First-principles data

| Crystal | Space group | Case | Functional | Result | experimental value |
|---|---|---|---|---|---|
| In5N3P2 | R-3m, No. 166 | - | r2SCAN | cell length a 3.496 angstrom; c 44.37 angstrom; theoretical density 7.191 g/cm³; mean nearest-neighbour (NN) spacing 2.474 angstrom | - |
| chalcopyrite AgInSe2 | I-42d | - | optB88-vdW | cell length a 6.191 angstrom; c 11.985 angstrom | a = 6.102, c = 11.69 Å (chalcopyrite, 298 K) |
| silver tetracyanoborate (AgBC4N4) | P-43m, No. 215 | - | HSE06 | cell length a 5.783 angstrom; theoretical density 1.913 g/cm³; mean nearest-neighbour (NN) spacing 1.306 angstrom; Ag–neighbour distance averaged over the 4 closest atoms 2.274 angstrom | a = 5.732 Å (cubic), density = 1.964 g/cm³ (cubic, X-ray density) |
| RaCdSbF | P4/nmm | As substituting for Sb, 1 in 8 | r2SCAN | cell length a 4.668 angstrom; c 9.977 angstrom; ⟨d⟩ from the doped site to its 4 NNs 2.819 angstrom; relative variation of the volume per atom -1.203 % | - |
| W18O49 | P2/m | +0.75% biaxial strain in the (001) plane | r2SCAN | cell length a 14.16 angstrom; lattice parameter b 3.814 angstrom; c 17.64 angstrom; theoretical density 7.631 g/cm³; mean nearest-neighbour (NN) spacing 1.891 angstrom; minimum first-shell distance around W 1.779 angstrom | W18O49 (P2/m): a = 18.318, b = 3.783, c = 14.028 Å (diffraction structure refinement, on the paper's own axes); unstrained W18O49 (γ, P2/m): density = 7.78 g/cm³ (theoretical (X-ray) density) |
| BaVO3Cl | Pnma, No. 62 | - | HSE06 | cell length a 10.54 angstrom; lattice parameter b 5.259 angstrom; c 7.443 angstrom | - |
| InGaNAs | Pmc21 | O substituting for N, 1 in 8 | r2SCAN | cell length a 3.864 angstrom; lattice parameter b 6.562 angstrom; c 5.949 angstrom; ⟨d⟩ from the doped site to its 4 NNs 2.177 angstrom; relative variation of the volume per atom 0.974 % | - |
| CdIn2SeTe3 | P1, No. 1 | Zr replacing In (site 1 of 2), substituted fraction x = 1/10 | r2SCAN | cell length a 6.250 angstrom; lattice parameter b 6.275 angstrom; c 7.606 angstrom; ⟨d⟩ from the doped site to its 4 NNs 2.750 angstrom; relative variation of the volume per atom 0.577 % | - |
| URhGa | P-62m, No. 189 | - | PBEsol | cell length a 6.731 angstrom; c 4.073 angstrom | a = 7.006 Å (295 K) |
| CdPSeS2 | C2/m | - | HSE06+D3 | cell length a 6.395 angstrom; lattice parameter b 10.85 angstrom; c 7.201 angstrom; theoretical density 3.976 g/cm³; mean nearest-neighbour (NN) spacing 2.193 angstrom; interaxial angle β in the conventional cell 106.7 deg | - |
| V5S4 | I4/m, No. 87 | - | r2SCAN | cell length a 8.930 angstrom; c 3.168 angstrom; theoretical density 5.034 g/cm³; mean nearest-neighbour (NN) spacing 2.339 angstrom | a = 8.988, c = 3.224 Å (diffraction) |
| V3B4 | Immm, No. 71 | - | r2SCAN | cell length a 2.968 angstrom; lattice parameter b 3.025 angstrom; c 13.15 angstrom; theoretical density 5.513 g/cm³; mean nearest-neighbour (NN) spacing 1.951 angstrom; minimum first-shell distance around V 2.205 angstrom | a = 2.986, b = 3.03, c = 13.18 Å (diffraction, on the paper's own axes), density = 5.35 g/cm³ (Cr3B4 type) |
| YRh2 | Fd-3m | - | revPBE+D3 | cell length a 7.434 angstrom | a = 7.498 Å (diffraction) |
| Fe4OF7 | Imm2, No. 44 | - | PBEsol | cell length a 5.760 angstrom; lattice parameter b 6.998 angstrom; c 6.799 angstrom | - |
| manganese(II) sulfate (MnSO4) | Cmcm, No. 63 | - | r²SCAN+U | cell length a 5.285 angstrom; lattice parameter b 8.078 angstrom; c 6.826 angstrom | a = 5.267, b = 8.046, c = 6.848 Å (diffraction, on the paper's own axes) |
| Be2ZnSe3 | Cc, No. 9 | - | HSE06 | cell length a 6.512 angstrom; lattice parameter b 11.32 angstrom; c 6.497 angstrom; theoretical density 4.699 g/cm³; mean nearest-neighbour (NN) spacing 2.261 angstrom; interaxial angle β in the conventional cell 109.1 deg | - |